With PET-OMat-S (machine-learned potential), we obtain for Ni4W [R-3m, rhombohedral] an enthalpy of formation of 0.16 eV per atom.
Calculations on La2Au2Al3 [C2/m] with DFT (r2SCAN) yield an enthalpy of formation of -0.69 eV per atom.
With r2SCAN+rVV10, we obtain for C17H19MnO2 [P-1, triclinic] an enthalpy of formation of -0.13 eV per atom.
With DFT (r2SCAN), we obtain for AgW5 [Cmmm, orthorhombic] an enthalpy of formation of 0.49 eV per atom.
With hybrid DFT (HSE06), we obtain for BaLaSbSe [R3m, rhombohedral] an enthalpy of formation of -1.82 eV per atom.
With DFT (LDA), we obtain for Pd3Pb [Pm-3m] an enthalpy of formation of -0.31 eV per atom. Measurements on it find a formation enthalpy of -118.4 kJ/mol (high-temperature direct synthesis calorimetry).
Calculations on Ca2H2Te [I4/mmm, tetragonal] with hybrid DFT (HSE06) (remark: doubtful: it includes the strain energy of another functional's geometry) yield an enthalpy of formation of -1.09 eV per atom.
Calculations on C8MoNbSi2Ti4 [Pm, monoclinic] with DFT-PBEsol yield an enthalpy of formation of 0.01 eV per atom.
Calculations on Bi2CPu2Sc2 [I4/mmm, tetragonal] with DFT (r2SCAN) yield an enthalpy of formation of -0.83 eV per atom.
Calculations on Cs2Ga2O7Sb2 [P-3m1, trigonal] with DFT (r2SCAN) yield an enthalpy of formation of -1.85 eV per atom.
With PET-OMat-S+D3(BJ) (machine-learned potential), we obtain for ordered Mg0.125Zn0.875S0.625Se0.375 [P3m1, trigonal] an enthalpy of formation of -0.84 eV per atom.
With r2SCAN+rVV10, we obtain for GePd4 [Cmmm, orthorhombic] an enthalpy of formation of -0.34 eV per atom.
With r2SCAN+U, we obtain for Ba3Sc2PuO9 [P-3m1] an enthalpy of formation of -3.39 eV per atom.
With DFT (r2SCAN), we obtain for CCdFO3Rb [P-6c2, hexagonal] an enthalpy of formation of -1.93 eV per atom.
Calculations on GeHf2Si2V [Cmmm, orthorhombic] with optB88-vdW (remark: doubtful: it includes the strain energy of another functional's geometry) yield an enthalpy of formation of -0.26 eV per atom.
With DFT (r2SCAN), we obtain for Ga2SiTe [I-42d, tetragonal] an enthalpy of formation of -0.20 eV per atom.
Calculations on Sc2Co [I4/mcm] with B3LYP yield an enthalpy of formation of -0.19 eV per atom. Experimentally, it has a formation enthalpy of -80.09 kJ/mol (powder, direct synthesis calorimetry).
Calculations on GaIn2Sb3 [Imm2, orthorhombic] with DFT (LDA) yield an enthalpy of formation of -0.09 eV per atom.
With r2SCAN+D3(BJ), we obtain for S8SnTa2V [Pmm2, orthorhombic] an enthalpy of formation of -0.91 eV per atom.
With DFT (r2SCAN), we obtain for Cs2IrTe3O12 [C2/m] an enthalpy of formation of -1.27 eV per atom.
Calculations on C2CrTi [P63/mmc, hexagonal] with DFT (r2SCAN) yield an enthalpy of formation of -0.43 eV per atom.
Calculations on Cu3Nb2V5 [P4/nmm, tetragonal] with DFT (r2SCAN) yield an enthalpy of formation of 0.04 eV per atom.
With PET-OMAD-S+D3(BJ) (machine-learned potential), we obtain for an atomically thin sheet of ordered Hf0.6Zr0.4SSe [Cm, monoclinic] (thickness 1 layer) an enthalpy of formation of -1.35 eV per atom.
With RPA@r2SCAN, we obtain for CaF2-type platinum dialuminide an enthalpy of formation of -0.90 eV per atom. Experimentally, it has a formation enthalpy of -252 kJ/mol (quoted from the de Boer and Pretorius compilations).
With rev-vdW-DF2, we obtain for B2 nitinol an enthalpy of formation of -0.37 eV per atom. When it is measured, the formation enthalpy is -15.9 kcal/mol (CsCl type, 298 K).
With MACE-MPA-0 (machine-learned potential), we obtain for Al8Nb2Ni [P4/mmm, tetragonal] an enthalpy of formation of -0.35 eV per atom.
Calculations on BiIn2Pt4SbTi4 [I-4, tetragonal] with AM05 yield an enthalpy of formation of -0.67 eV per atom.
With DFT (r2SCAN), we obtain for ordered In0.5Ga0.5As0.75Sb0.25 [Cmm2, orthorhombic] an enthalpy of formation of -0.33 eV per atom.
Calculations on OsPt2V [P4/mmm, tetragonal] with MS0 (remark: doubtful: it includes the strain energy of another functional's geometry) yield an enthalpy of formation of -0.44 eV per atom.
Calculations on Hg4Se2STe [Pm] with hybrid DFT (HSE06) yield an enthalpy of formation of -0.27 eV per atom.
Calculations on Cr2MnSi [Immm, orthorhombic] with DFT (r2SCAN) yield an enthalpy of formation of -0.10 eV per atom.
With DFT (r2SCAN), we obtain for Al6O12Sr4Te sodalite an enthalpy of formation of -3.28 eV per atom.